Calculated properties

Ti3Bi (space group P4/mmm, tetragonal) | r²SCAN+rVV10 | volume per atom: 19 Å^3/atom
Rb2MgZnH6 (space group Fm-3m, cubic) | LDA | formation energy referenced to the Pm-3m phases of RbMgH3 and RbZnH3: 9.800 meV/atom
NaYS2 (space group R-3m), temperature: 300 | Boltzmann equation in PET-MAD, on a structure that the potential relaxed and DFT didn't | Tr(κL)/3 at 300 K (BTE, ML interatomic potential): 5.41 W m-1 K-1 | phonon thermal conductivity in the direction of highest conductivity at 300 K from Boltzmann transport calculations with an ML potential: 6.77 W m-1 K-1 | smallest principal value of the MLIP-based BTE lattice thermal conductivity tensor at 300 K: 2.70 W m-1 K-1 | MLIP-based Boltzmann-transport lattice thermal conductivity anisotropy (highest/lowest direction) at 300 K: 2.51 | mean phonon thermal conductivity κph at 300 K for isotopically pure material (Boltzmann transport, machine-learned force field): 5.44 W m-1 K-1 | mode-averaged relative phonon linewidth ⟨Γ/ω⟩ (MLFF + BTE, 300 K): 1.4 %
InAsS4 (space group P2/m, monoclinic) | PBE+D3(BJ) | calculated band gap Eg: 0.0 eV
LiZnP (space group F-43m) | PBEsol | bulk modulus B: 70 GPa
RbAlGe2O6 (space group C2, monoclinic) | r²SCAN+rVV10 | mass density: 3.48 g/cm³ | E_compound − E_competing phases: 83 meV/atom | crystal binding energy relative to isolated atoms: 5.22 eV per atom
cubic Na3SbSe4 (space group I-43m), +0.5% biaxial strain in the (001) plane | PBEsol (remark: without LO-TO splitting) | highest phonon wavenumber at q = 0 (without LO–TO splitting): 248 cm⁻¹
KSn2Br5 (space group I4/mcm, tetragonal) | r²SCAN+rVV10 | me*: 0.43 m_0
Sr3Nb6Si4O26 (space group Cm, monoclinic) | r2SCAN | calculated band gap Eg: 3.3 eV
LaZnPO (space group R-3m, rhombohedral) | r2SCAN | mass density: 5.64 g/cm³ | E_compound − E_competing phases: -110 meV/atom | crystal binding energy relative to isolated atoms: 5.00 eV per atom
chalcopyrite Ga0.5Al0.5N | PBEsol | me*: 0.24 m_0
BiSnS2 (space group R-3m, rhombohedral) | r2SCAN | enthalpy of formation: -0.2 eV per atom
Al2GaN3 (space group I4/mmm, tetragonal) | PBEsol | volume per atom: 9 Å^3/atom
CaC2 (space group I4/mmm), +1.6% biaxial strain in the (100) plane | optB88-vdW | volume per atom: 16 Å^3/atom [experimental value: unstrained CaC2 (P-1): volume = 16.32 Å³/atom (diffraction)]
K3BaHTe2 (space group I4mm) | HSE06 | calculated smallest direct band-gap energy Eg,dir: 2.69 eV
HgZnSeS (space group P3m1), 3 + 3 superlattice | PBE | enthalpy of formation: -0.4 eV per atom
LaFe3CoP12 (space group R-3, rhombohedral) | r2SCAN | mass density: 5.16 g/cm³ | crystal binding energy relative to isolated atoms: 4.34 eV per atom
IrAl3 (space group P63/mmc), -1.5% biaxial strain in the (0001) plane | r2SCAN | cell length a: 4.206 Å | lattice parameter c: 7.780 Å | mass density: 7.612 g/cm³ | mean nearest-neighbour distance: 2.497 Å | minimum first-shell coordination distance d_min of Al: 2.428 Å | longest Al–neighbour distance in the first coordination sphere: 2.766 Å [experimental value: unstrained IrAl3 (Na3As type, P63/mmc): c = 7.756 Å]
aluminum arsenide (AlAs), uniaxial [111] strain of +0.75% | PBEsol | bulk modulus B: 71 GPa [experimental value: unstrained AlAs (zincblende, F-43m): bulk modulus = 74 GPa]
Gd2RuH6 (space group Fm-3m) | r2SCAN | mass density: 7.51 g/cm³ | E_compound − E_competing phases: 22 meV/atom | crystal binding energy relative to isolated atoms: 3.73 eV per atom | density of states at the Fermi level: 0.37 per eV per atom
Ti2Te2P, sheet, two layers, turned 180°, Te over P | rev-vdW-DF2 | density of states N(E) averaged over approximately EF ± 0.2 eV: 0.479 states/eV per atom
RuWN (space group P4/nmm, tetragonal) | PW91 | density of states N(E) averaged over approximately EF ± 0.2 eV: 0.713 states/eV per atom
cubic aluminium phosphide, ε_biax = -1.6% in the (110) plane | LDA (remark: without LO-TO splitting) | highest phonon wavenumber at q = 0 (without LO–TO splitting): 459 cm⁻¹ [experimental value: unstrained AlP (zincblende, F-43m): zone-centre TO phonon = 439.4 cm⁻¹ (single crystal)]
selenium(IV) oxide (SeO2) (space group Cmce, orthorhombic) | r²SCAN+rVV10 | bulk modulus B: 23 GPa